Simulation summary

We ran SevenNet-0 (machine-learned potential) on RuSi (#198) (at the lattice parameters of CoSi) (remark: without LO-TO splitting) and found that its highest-frequency Γ mode without LO–TO splitting is 515 cm⁻¹.
When Si in Ge(001) (strain +1%, Δμ_Te = −0.09 eV) is calculated with r²SCAN, the surface free energy is 0.241 J m⁻², the potential at the clearing threshold is -0.914 eV, the average surface stress is -0.359 N/m, the distance from a phase boundary is 0.82 eV and the ΔE_seg is -0.111 eV.
When Na2Au (#140) is calculated with r²SCAN, the calculated band gap is 0.00 eV.
When ScNbB4 (P6/mmm) is calculated with r²SCAN, the solar absorptance of a flat surface is 44 %, the −ε′/ε″ (800 nm) is 0.00, the reflectivity at 800 nm is 56 % and the daylight transmittance at a film thickness of 10 nm is 21 %.
When vacancy-ordered double perovskite Cs2SnCl6 (Fm-3m) (at 4.5 GPa) is calculated with PET-OMAD-S (machine-learned potential), the mean atomic volume is 25.1 Å³/atom. Experiment gives Cs2SnCl6 (Fm-3m) at ambient pressure a volume of 30.97 Å³/atom (diffraction).
When alpha-quartz SiO2 (#152) (at p = 8 GPa) is calculated with PBEsol (remark: without LO-TO splitting), the highest-frequency Γ mode without LO–TO splitting is 1122 cm⁻¹. In the lab, SiO2 (P3221) at ambient pressure shows a highest zone-centre phonon of 1157 cm⁻¹ (1.5 K, infrared reflectivity fit).
When TiV2O3 (P4/mmm) is calculated with r²SCAN, the mass density is 5.27 g/cm³, the E_hull (compound itself excluded from the hull) is 111 meV/atom, the E_coh is 6.14 eV/atom and the N(E_F) is 0.18 per eV per atom.
We ran PBE on TaAs (#109) and found that its elastic tensor component C44 is 91.08 GPa, its VRH Poisson's ratio is 0.273, its longitudinal sound speed in the polycrystalline material is 5.006 km s⁻¹, its polycrystalline transverse sound velocity is 2.797 km s⁻¹ and its Debye temperature from elastic constants is 356.2 K.
We ran PBEsol on InAlO3 (#167) and found that its effective mass of electrons is 0.28 m0.
When Rb3YCl6 (#225) is calculated with HSE06, the calculated E_g^dir is 6.01 eV.
We ran PBEsol on aluminum replacing zinc (Al_{Zn}) (site 2 of 2) in ordered Mg0.5Zn0.5O (#156) (site fraction 1/8) and found that its ΔE_sub is -2.48 eV.
When LiPdH (#123) is calculated with vdW-DF-cx, the magnetic moment is 0.00 Bohr magnetons per atom.
When an atomically thin sheet of CaCdBr4 (#12) (1-layer-thick film) is calculated with LDA, the cleavage energy E_cl is 0.14 J m⁻².
When ZrTaAl2 (#123) is calculated with PBE (remark: without LO-TO splitting), the highest-frequency Γ mode without LO–TO splitting is 303 cm⁻¹.
When P substituting for O in rutile GeO2 (P42/mnm) (1 in 16) is calculated with PBEsol, the calculated largest spacing between adjacent energy levels near the Fermi level is 0.436 eV and the calculated highest occupied to lowest unoccupied eigenvalue gap is 0.000 eV. Experimentally, undoped GeO2 (rutile, P42/mnm) has a band gap of 4.68 eV.
We ran Boltzmann equation in PET-OMAD, on a structure that the potential relaxed and DFT didn't on InGaB2O6 (#148) (temperature: 300) and found that its mean lattice thermal conductivity κ_L at 300 K (BTE, machine learning potential) is 13.12 W/m-K, its phonon thermal conductivity in the direction of highest conductivity at 300 K from Boltzmann transport calculations with an ML potential is 13.63 W/m-K, its Boltzmann-transport lattice thermal conductivity κ_l along the poorest-conducting direction at 300 K from a machine-learned force field is 12.86 W/m-K, its ratio of κ_L along the most conductive direction to that along the least conductive at 300 K (Boltzmann transport, ML interatomic potential) is 1.06, its Tr(κ_L)/3 of the isotope-pure crystal at 300 K from the phonon Boltzmann equation with an ML interatomic potential is 13.25 W/m-K and its phonon ⟨Γ/ω⟩ at 300 K (MLIP, BTE) is 1.2 %.